DFT results

According to HSE06, Cs2SnSbF (space group R3m) has a calculated min. direct gap of 1.36 eV.
At the r2SCAN+rVV10 level, PbLuMn2Te8 (space group Amm2) shows a transparency bandwidth above the lowest plasmon energy of 0.00 eV, a spectral width of the hyperbolic region of 1.47 eV, a C* of 12, a CIELAB L* of 63, a CIELAB a* of -5 and a CIELAB yellow-blue coordinate b* of -10.
According to rVV10, ZrTe2 (space group R-3m) has an enthalpy of formation of -0.82 eV/atom. In the lab, ZrTe2 (P-3m1) shows a formation enthalpy of -1.016 eV/atom (powder, 298.15 K, fluorine combustion calorimetry).
At the SevenNet-l3i5 (machine-learned potential) level, WBi2 (space group I4/mcm) (remark: doubtful: it relaxed to a cell whose proportions differ from the given one's by over 8%) shows an enthalpy of formation of 0.58 eV/atom.